rhombohedral CdSnN2 (cadmium tin nitride) (space group R-3m) by N12-SX -> theoretical band gap Eg 0.83 eV
monoclinic NaLi2BeF6 (space group C2/c) by DFT (r2SCAN) -> theoretical band gap Eg 2.13 eV
tetragonal Mn3CoFe6Ni6 (space group I4mm), uniaxial strain ∥ [001]: +3% by DFT (r2SCAN) -> theoretical band gap Eg 0.00 eV
tetragonal MnNi12In3 (space group P4/mmm) by DFT (r2SCAN) -> theoretical band gap Eg 0.00 eV
rhombohedral Sr2AuO2Cl (space group R-3m), at the lattice parameters of Sr2AuO2Br by hybrid DFT (HSE06) -> theoretical band gap Eg 4.00 eV
FeI3Br4 (space group Imm2) by hybrid DFT (HSE06) -> theoretical band gap Eg 1.78 eV
CdZn3O4 (space group Pmn21) by hybrid DFT (HSE06) -> theoretical band gap Eg 1.99 eV; vs measured: CdZn3O4 (alloy, P63mc): band gap 2.46 eV (film, near-band-edge luminescence)
monoclinic CsZrSe2F (space group P2_1/m) by hybrid DFT (HSE06) -> theoretical band gap Eg 2.05 eV
rhombohedral YbNb(BO3)2 (space group R-3) by hybrid DFT (HSE06) -> theoretical band gap Eg 0.00 eV
monoclinic Rb2TeSe4 (space group C2/m) by hybrid DFT (HSE06) -> theoretical band gap Eg 1.67 eV
triclinic C10H18FN7STe (space group P-1) by r2SCAN+rVV10 -> theoretical band gap Eg 2.31 eV
SrYF5 (space group C2/c) by DD-r2SCANH with spin-orbit coupling -> theoretical band gap Eg 12.59 eV
V4InGaC2 (space group P-6m2), 1 + 1 superlattice by SCAN+rVV10 -> theoretical band gap Eg 0.00 eV
Sn3S5Se (space group P31m), sheet, 2 layers by rVV10 -> theoretical band gap Eg 1.14 eV
cubic RhSb (space group P2_13) by HSE03 -> theoretical band gap Eg 0.00 eV
orthorhombic Rb2NaGeBr5 (space group Cmc2_1) by hybrid DFT (HSE06) -> theoretical band gap Eg 2.99 eV
triclinic Tl3InH4S4 (space group P1) by SOGGA -> theoretical band gap Eg 0.59 eV
monoclinic Sc8Fe2Pd (space group C2/m) by DFT (r2SCAN) -> theoretical band gap Eg 0.00 eV
orthorhombic SiSSe (space group Ima2), P = 8 GPa by HSE06+D3 -> theoretical band gap Eg 2.57 eV
tetragonal MnFeHfGe2 (space group I-4m2) by hybrid DFT (HSE06) -> theoretical band gap Eg 0.00 eV
hexagonal CuBeAlSi2S7 (space group P6_1) by hybrid DFT (HSE06) -> theoretical band gap Eg 2.78 eV
orthorhombic antimony selenide, -3% (010) biaxial strain by evGW0@r2SCAN -> theoretical band gap Eg 1.24 eV; vs measured: unstrained Sb2Se3 (orthorhombic, Pnma): band gap 1.2 eV
orthorhombic TaNiRhPd (space group Pmmm) by DFT (r2SCAN) -> theoretical band gap Eg 0.00 eV
monoclinic Na2CdThS4 (space group P2/m) by hybrid DFT (HSE06) -> theoretical band gap Eg 2.92 eV
TlAsS2 (space group P21/c) by hybrid DFT (HSE06) -> theoretical band gap Eg 2.18 eV; vs measured: band gap 1.8 eV (lorandite)
tetragonal Ta5WCo4 (space group P4/mmm), P = 3 GPa by hybrid DFT (HSE06) -> theoretical band gap Eg 0.00 eV
trigonal Cs3Ag2CdCl9 (space group P-3m1) by hybrid DFT (HSE06) -> theoretical band gap Eg 0.00 eV
rhombohedral RbPt2Se3 (space group R-3m) by r2SCAN+rVV10 -> theoretical band gap Eg 1.12 eV
orthorhombic TiV2Ru (space group Immm) by r2SCAN+rVV10 -> theoretical band gap Eg 0.00 eV
cubic WNi7 (space group Fm-3m) by DFT (PBEsol) -> theoretical band gap Eg 0.00 eV
tetragonal MnNi14Sn (space group P4/mmm) by hybrid DFT (HSE06) -> theoretical band gap Eg 0.00 eV
monoclinic CoSeBr (space group C2/m), sheet, 1 layer thick by hybrid DFT (HSE06) -> theoretical band gap Eg 2.29 eV